optB86b-vdW gives antifluorite K2O a volume of 21.5 Å³ per atom. Experimentally, K2O (Fm-3m) has a volume of 22.22 Å³/atom (diffraction). HISS gives Hf4IrZn3 [Pmmm] a volume of 17.7 Å³ per atom. MACE-MPA-0 (machine-learned potential) gives L12-ordered NiPt3 a volume of 14.6 Å³ per atom. MACE-MPA-0 (machine-learned potential) predicts that TiNb3Mo2C3 [P3m1] has a volume of 13.2 Å³ per atom.